Computed values

1. fcc elemental gadolinium: r2SCAN meta-GGA volume 32.7 Å³ per atom; vs experimental value: Gd (P63/mmc): volume = 33.10 Å³/atom (diffraction)
2. cubic Pd$_2$ZrGa in No. 225, neutral vacant zirconium site (Va$_{\mathrm{Zr}}$), Zr-rich: r2SCAN meta-GGA (remark: Another defect let the crystal relax to a form that is 8 meV per atom lower, so the crystal may be unstable, though in a metal so small a gain may come from the sampling of k-points) E$_f$ (unrelaxed) 2.52 eV, change in total magnetic moment 0.0 μB
3. triclinic LaBN$_2$(1$\bar{1}$0) surface in No. 2: r2SCAN meta-GGA surface ionization energy 3.83 eV
4. trigonal ordered Hg$_{0.2}$Cd$_{0.8}$Se in No. 156: r2SCAN+rVV10 in-plane (ab) hole effective mass 0.67 m0
5. tetragonal V$_2$CuSb$_3$ in No. 115, 121Sb Mössbauer effect: r2SCAN meta-GGA site-averaged isomer shift δ$_{IS}$ (rel. to InSb) 0.59 mm/s
6. hexagonal Co$_3$Ir in No. 187: DFT (PBEsol) volume 11.6 Å³ per atom
7. tetragonal Fe$_4$RuAl$_5$ in No. 123: r2SCAN meta-GGA shear modulus μ 101 GPa, elastic modulus (E) 247 GPa, Poisson ratio 0.22, density 6.00 g/cc, hydrostatic bulk modulus 146 GPa, universal anisotropy factor A$_U$ 0.62
8. Ba2Rh2Ir3B4 in Fmmm: r2SCAN meta-GGA real part of the relative permittivity at 633 nm 3.1, absorptive part ε$_2$ of the complex permittivity for 633 nm light 16
9. tetragonal Eu$_4$As$_2$O in No. 139: r2SCAN+rVV10 average second-order on-site IFC of Eu atoms 80 N/m, average second-order on-site IFC of As atoms 68 N/m, average second-order on-site IFC of O atoms 109 N/m
10. orthorhombic Hf$_3$Zn$_3$Al in No. 44: r2SCAN meta-GGA average volume of hafnium atoms by Bader partitioning 17.1 Å3, average volume of zinc atoms by Bader partitioning 19.2 Å3, average volume of aluminum atoms by Bader partitioning 14.6 Å3
11. Na2CeThSe4 in P2/m: r2SCAN+rVV10 magnetic moment 0.00 Bohr magnetons per atom
12. rhombohedral CaIrZnGe in No. 160: r2SCAN meta-GGA elastic constant C$_{11}$ 176 GPa, elastic constant C$_{12}$ 104 GPa, elastic constant C$_{13}$ 35.6 GPa, elastic constant C$_{33}$ 96.0 GPa, elastic constant C$_{44}$ 27.6 GPa, elastic constant C$_{14}$ -3.4 GPa
13. monoclinic NiPd in No. 12: r2SCAN meta-GGA volume 12.9 Å³ per atom
14. hexagonal Ba$_5$Ta$_2$O$_9$Cl$_2$ in No. 194: r2SCAN meta-GGA 5p-projected electron count per Ba site in the occupied bands 5.9, occupied Ba 5p band center relative to the valence band maximum -10.91 eV, 5d-projected electron count per Ta site in the occupied bands 2.5, occupied Ta 5d band center relative to the valence band maximum -3.14 eV, 2p-projected electron count per O site in the occupied bands 5.1, occupied O 2p band center relative to the valence band maximum -1.78 eV
15. orthorhombic Ba$_2$GaAsTe$_5$ in No. 36: r2SCAN+rVV10 magnitude of e²qQ/h at the As site 55.7 MHz, highest As NQR frequency 29.1 MHz
16. trigonal BiZrTaO$_6$ in No. 163: r2SCAN meta-GGA 6s-projected electron count per Bi site in the occupied bands 1.8, occupied Bi 6s band center relative to the valence band maximum -8.68 eV, 6p-projected electron count per Bi site in the occupied bands 1.1, occupied Bi 6p band center relative to the valence band maximum -4.67 eV, 4d-projected electron count per Zr site in the occupied bands 1.7, occupied Zr 4d band center relative to the valence band maximum -4.14 eV